Crystal & Symmetry & Case & Functional & Remark & Result & measured \\
\hline
monoclinic S1 Se2 Te1 Y4 & #10 & - & r2SCAN & - & unscreened Drude plasma energy 3.25 eV; minimum Drude plasma frequency over polarization directions 2.07 eV; lowest volume plasmon energy E_p 16.77 eV; quasi-static Q_LSPR (−ε_1/ε_2) at 633 nm 0.72; solar energy absorption of an opaque layer 44 %; visible light transmission (VLT) through a 10 nm film 55 % & - \\
monoclinic Al2 As2 Ga1 In1 Sb2 & #6 & biaxially strained by +1.5% in the (010) plane & GW (G₀W₀@r2SCAN) & - & calculated lowest direct band-gap energy E_dir 0.749 eV & - \\
MnOF & Imma & - & r2SCAN+U & - & average phonon frequency of the Mn atoms 281 1/cm; average phonon frequency of the O atoms 450 1/cm; average phonon frequency of the F atoms 287 1/cm & - \\
tetragonal Ag1 Pt1 Ti1 & #107 & cell parameters taken from TiNiAg & PBEsol & - & N(E) within ~0.2 eV of E_F 0.522 states/eV per atom; average Fermi velocity 3.491 10⁵ m/s & - \\
triclinic Ba3 Nb2 O18 P4 & #2 & small hole polaron & r2SCAN & - & polaron binding energy 1.08 eV; level energy relative to the VBM (E − E_VBM) 2.66 eV; distortion energy E_dist 1.58 eV & - \\
hexagonal Sc4 Sr3 Zn10 & #187 & - & PBEsol & - & mass density 4.74 g cm⁻³; formation energy ΔE_cp relative to the most competing phases 9 meV atom⁻¹; electronic density of states at the Fermi level N(E_F) 0.80 per eV per atom & - \\
triclinic C10H20MnO12 & #2 & - & r2SCAN+U+rVV10 & - & energy above the ground-state hull 127 meV atom⁻¹; mass density 1.77 g cm⁻³ & - \\
orthorhombic As2 Fe2 O9 Rb2 & #62 & - & r2SCAN+U & - & electron mass parallel to the b-axis 0.96 m₀ & - \\
hafnium oxide–TiSi3 interface & - & - & r2SCAN with HSE06 band edges & a learned potential made the glass; doubtful & hole barrier height 4.048 eV & - \\
orthorhombic Mg1 O3 Zr1 & #62 & - & r2SCAN shifted to the HSE06 gap & - & long-wavelength index of refraction 1.97; optical dielectric constant 3.90; real part of the complex refractive index at 589 nm 2.01; birefringence in the long-wavelength limit 0.038; Δn at 589 nm 0.042; Abbe value 39 & - \\
yttrium oxyfluoride (0001)/niobium pentoxide (001) & - & - & r2SCAN+rVV10 with HSE06 band edges & - & VBO (YOF − Nb2O5) 0.236 eV; CBO (YOF − Nb2O5) 2.79 eV & - \\
Sr2RuAuN & P4/mmm & - & HSE06 & - & calculated VBM–CBM gap 0.00 eV & - \\
rhombohedral perovskite KNbO3 & - & [11-20], [1-100] shear strain component = +3% & r2SCAN & - & lowest optical phonon frequency at Γ (imaginary shown as negative) 173.6 1/cm; ⟨ε_∞⟩ 4.876; long-wavelength index of refraction (isotropic average) 2.208 & unstrained KNbO3 (Amm2): electronic permittivity = 4.69, refractive index = 2.3 \\
Yb2Ga & Pnma & - & r2SCAN & - & interband contribution to ε_2 at 3 eV 9.7; interband contribution to ε_2 at 5 eV 5.8 & - \\
AuCu3-type LaPd3 & - & - & SCAN & - & heat of formation -0.82 eV per atom & - \\
cubic Mg1 Rh2 Sb1(331) surface & #225 & - & r2SCAN+rVV10 & - & workfunction 4.05 eV & - \\
SrCaPtAu & Amm2 & - & r2SCAN & - & EFG V_zz (Sr) 1.41 ×10²¹ V/m²; quadrupole asymmetry parameter for strontium 0.62; modulus of the strontium nuclear quadrupole coupling e²Qq/h 10.4 MHz; highest Sr NQR frequency 1.68 MHz; EFG V_zz (Ca) 1.12 ×10²¹ V/m²; quadrupole asymmetry parameter for calcium 0.66 & - \\
tetragonal Al1 N2 Sc1 & #115 & under 1.5 GPa pressure & PBEsol & - & lowest optical phonon frequency at Γ (imaginary shown as negative) 268.3 1/cm; average lattice thermal conductivity at 300 K 84.79 W m-1 K-1; lattice thermal conductivity κ_⊥ (normal to c) at 300 K 98.97 W m-1 K-1; lattice thermal conductivity in the c direction at 300 K 56.42 W m-1 K-1; directionally averaged lattice thermal conductivity at 300 K without isotope scattering 84.85 W m-1 K-1 & - \\
tetragonal Al1 Cr5 & #123 & - & PBEsol & doubtful & N(E) within ~0.2 eV of E_F 0.530 states/eV per atom; spin polarization P close to the Fermi level -11.64 %; shear modulus (VRH average) 120.3 GPa; isotropic Young's modulus in the Voigt–Reuss–Hill (VRH) scheme 297.0 GPa; elastic tensor component C11 382.5 GPa; elastic tensor component C12 72.68 GPa & - \\
ilmenite CoTiO3 & - & structure optimized with r2SCAN+U & r2SCAN+U with independent particles and G0W0's gap & - & optical dielectric constant 5.96 & electronic permittivity = 5.18 (ilmenite, single crystal, in the basal plane, 300 K, far-infrared reflectivity fit) \\
orthorhombic Mg1 Zn1 & #65 & - & r2SCAN & - & interband contribution to ε_2 at 3 eV 6.8; interband contribution to ε_2 at 5 eV 1.4 & - \\
MnFeNi2B4 & Pmm2 & - & r2SCAN & - & heat of formation -0.31 eV per atom & - \\
Ca5Zn2Al & I4/mcm & - & r2SCAN & - & volume per atom 29.8 Å³/atom & - \\
Cs2ZrF6 & P-3m1 & Ba on Cs's site, in the growth that favours it most & r2SCAN with HSE06 band edges & further charges may be stable & defect formation energy E^f for a mid-gap Fermi level -1.92 eV & - \\